{"formula": "AlB₄Y", "sg": "Cmmm", "case": "compare: mixture", "xc": "LDA", "DFT-LDA atomic volume [Å^3/atom]": 9.77, "LDA-calculated formation enthalpy ΔH_f at 0 K [eV per atom]": -0.545}
{"formula": "Cu₂O₄Zn", "sg": "Fd3̄m", "case": "compare: mixture", "xc": "LDA", "DFT-LDA atomic volume [Å^3/atom]": 9.74, "LDA-calculated formation enthalpy ΔH_f at 0 K [eV per atom]": -0.926, "largest magnetic moment on any atom from DFT-LDA [Bohr magnetons]": 0.67}
{"formula": "cuprite (cuprous oxide)", "case": "compare: mixture", "xc": "LDA", "DFT-LDA atomic volume [Å^3/atom]": 12.06, "LDA-calculated formation enthalpy ΔH_f at 0 K [eV per atom]": -0.504, "experimental value": "volume 12.97 Å³/atom (diffraction), formation enthalpy -168.6 kJ/mol (cubic)"}
{"formula": "spinel MgO₄Rh₂", "sg": "Fd3̄m", "case": "compare: mixture", "xc": "LDA", "DFT-LDA atomic volume [Å^3/atom]": 10.76, "LDA-calculated formation enthalpy ΔH_f at 0 K [eV per atom]": -1.549, "experimental value": "volume 11.08 Å³/atom (diffraction)"}
{"formula": "Cl₄MnSr", "sg": "I4₁/a", "case": "compare: mixture", "xc": "LDA", "DFT-LDA atomic volume [Å^3/atom]": 23.87, "LDA-calculated formation enthalpy ΔH_f at 0 K [eV per atom]": -1.864, "largest magnetic moment on any atom from DFT-LDA [Bohr magnetons]": 4.05}
{"formula": "Ba2Ag3Ge5", "sg": "P-4m2", "case": "compare: unasked", "xc": "LDA", "DFT-LDA atomic volume [Å^3/atom]": 21.55, "LDA-calculated formation enthalpy ΔH_f at 0 K [eV per atom]": -0.380}
{"formula": "CuTe (copper monotelluride)", "sg": "F4̄3m", "case": "compare: structure", "xc": "LDA", "DFT-LDA atomic volume [Å^3/atom]": 23.42, "LDA-calculated formation enthalpy ΔH_f at 0 K [eV per atom]": 0.024, "experimental value": "CuTe (Pmmn): volume 22.45 Å³/atom (diffraction), formation enthalpy -23.5 kJ/mol (at 298 K, from the electromotive force of cells)"}
{"formula": "Pt₂Y", "sg": "Fd3̄m", "case": "compare: structure", "xc": "LDA", "DFT-LDA atomic volume [Å^3/atom]": 17.86, "LDA-calculated formation enthalpy ΔH_f at 0 K [eV per atom]": -1.134, "experimental value": "volume 18.22 Å³/atom (diffraction)"}
{"formula": "K₂Nb₂O₁₂Si₃", "sg": "P2₁3", "case": "compare: mixture", "xc": "LDA", "DFT-LDA atomic volume [Å^3/atom]": 13.45, "LDA-calculated formation enthalpy ΔH_f at 0 K [eV per atom]": -2.990}
{"formula": "Be₁₂Pd", "sg": "I4/mmm", "case": "compare: mixture", "xc": "LDA", "DFT-LDA atomic volume [Å^3/atom]": 8.08, "LDA-calculated formation enthalpy ΔH_f at 0 K [eV per atom]": -0.066}
{"formula": "CsCl-type CaPd", "sg": "Pm-3m", "case": "compare: structure", "xc": "LDA", "DFT-LDA atomic volume [Å^3/atom]": 19.84, "LDA-calculated formation enthalpy ΔH_f at 0 K [eV per atom]": -0.667}
{"formula": "CaK₂RhSi", "sg": "P4/nmm", "case": "compare: mixture", "xc": "LDA", "DFT-LDA atomic volume [Å^3/atom]": 35.02, "LDA-calculated formation enthalpy ΔH_f at 0 K [eV per atom]": -0.492}